Benchmark for KVO3 (Pbcm)

### Band gap
| source | value | notes |
|---|---|---|
| PBE0 | 5.56 eV | calculated |
| r2SCAN | 3.42 eV | calculated |
| HSEsol | 4.80 eV | calculated |
| GW (G₀W₀@r2SCAN) | 5.56 eV | calculated |
| PBE+U | 3.10 eV | calculated |
| r2SCAN+rVV10 | 3.41 eV | calculated |
| PBE+D3 | 3.02 eV | calculated |
| PBE | 3.01 eV | calculated |
| revPBE | 3.00 eV | calculated |
| DD-r2SCANH | 6.19 eV | calculated |
| GW (G₀W₀@HSE06) | 5.89 eV | calculated |
| PBEsol | 3.05 eV | calculated |
| HSE06 | 4.65 eV | calculated |
| LDA | 3.03 eV | calculated |
| lab | 3.1 eV | powder, 295 K, diffuse reflectance |

### Formation energy
| source | value | notes |
|---|---|---|
| r2SCAN+D4 | -2.567 eV/atom | calculated |
| HSE06 | -2.414 eV/atom | calculated |
| PBE | -2.366 eV/atom | calculated |
| r2SCAN+D3 | -2.548 eV/atom | calculated |
| r2SCAN+U+rVV10 | -2.407 eV/atom | calculated |
| PBE+U | -2.439 eV/atom | calculated |
| revPBE+D3 | -2.268 eV/atom | calculated |
| HSEsol | -2.442 eV/atom | calculated |
| PBE+D3 | -2.367 eV/atom | calculated |
| r2SCAN | -2.543 eV/atom | calculated |
| PBEsol | -2.376 eV/atom | calculated |
| LDA | -2.581 eV/atom | calculated |
| HSE06+D3 | -2.399 eV/atom | calculated |
| r2SCAN+rVV10 | -2.57 eV/atom | calculated |
| lab | -1170 kJ/mol, or -2.425 eV/atom | formation enthalpy, orthorhombic |

### Volume
| source | value | notes |
|---|---|---|
| BLYP | 17.56 Å³/atom | calculated |
| r2SCAN | 15.67 Å³/atom | calculated |
| HSE06 | 16.29 Å³/atom | calculated |
| r2SCAN+U+rVV10 | 15.2 Å³/atom | calculated |
| PBE+D3 | 15.8 Å³/atom | calculated |
| PBE | 16.81 Å³/atom | calculated |
| LDA | 14.39 Å³/atom | calculated |
| r2SCANh | 15.6 Å³/atom | calculated |
| PBEsol | 15.61 Å³/atom | calculated |
| revPBE | 18.33 Å³/atom | calculated |
| r2SCAN0 | 15.49 Å³/atom | calculated |
| HSE06+D3 | 15.15 Å³/atom | calculated |
| PBE0 | 16.26 Å³/atom | calculated |
| B3LYP | 16.82 Å³/atom | calculated |
| lab | 15.87 Å³/atom | diffraction |